Computed values

compound & symmetry & system & functional & remark & volume [Å³ per atom] & observed \\
\hline
RbPt2Se3 & R-3m & - & DFT (r2SCAN) & - & 27.2 & - \\
orthorhombic CaAg2ZrF8 & Pmmm & - & DFT (r2SCAN) & - & 13.9 & - \\
rock-salt ScP & Fm-3m & - & DFT (PBEsol) & - & 18.1 & volume = 18.74 Å³/atom (diffraction) \\
hexagonal CeRh6Si4 & P-6m2 & - & DFT (r2SCAN) & - & 14.5 & - \\
orthorhombic ordered MnSn0.5Si0.5 & Cmmm & - & DFT (PBEsol) & - & 13.2 & - \\
orthorhombic CaGe & Cmcm & +1.5% biaxial strain in the (001) plane & hybrid DFT (HSE06) & - & 25.4 & - \\
BiPS4 & Ibca & - & revTPSS & - & 24.2 & volume = 24.13 Å³/atom (diffraction) \\
tetragonal RhIr2Cu & P4mm & - & DFT (r2SCAN) & - & 13.5 & - \\
bixbyite Ho2O3 & - & - & DFT (r2SCAN) & - & 14.6 & volume = 14.91 Å³/atom (diffraction) \\
NiCo3Al2 & P4/mmm & - & hybrid DFT (HSE06) & doubtful & 12.0 & - \\
Ru2PtAl3 & P4/mmm & - & DFT (r2SCAN) & - & 13.5 & - \\
cubic NbCo4Al & F-43m & +0.75% uniaxial strain along [001] & DFT (PBEsol) & - & 11.8 & - \\
monoclinic RaAu2(SO4)4 & C2/m & - & DFT (r2SCAN) & - & 17.1 & - \\
monoclinic ordered Sn0.5Si0.5SSe & C2 & - & DFT (r2SCAN) & - & 27.6 & - \\
orthorhombic Pt5Ag & Cmmm & - & DFT (r2SCAN) & - & 15.5 & - \\
orthorhombic CaSc2O4 & Cmcm & - & DFT (r2SCAN) & - & 11.8 & CaSc2O4 (Pnma): volume = 11.80 Å³/atom (diffraction) \\
tetragonal PdPt2Cu & P4/mmm & - & optPBE-vdW & - & 14.9 & - \\
AgCdScSe3 & Cm & - & DFT (PBEsol) & - & 27.1 & - \\
rhombohedral MnFe3Si4 & R3 & -0.8% biaxial strain in the (0001) plane & DFT (PBEsol) & - & 10.8 & - \\
CuCd2GaS4 & I-42m & - & DFT (PBEsol) & - & 21.4 & - \\
Er2H2I3Cl & P3m1 & - & r2SCAN+rVV10 & - & 24.0 & - \\
tetragonal ordered GaP0.25As0.5Sb0.25 & I-4 & - & DFT (r2SCAN) & - & 23.5 & - \\
monoclinic ZnAl2I8 & C2/m & - & r2SCAN+rVV10 & - & 38.5 & - \\
monoclinic NaAuBr4 & P2_1/c & - & r2SCAN+rVV10 & - & 28.7 & - \\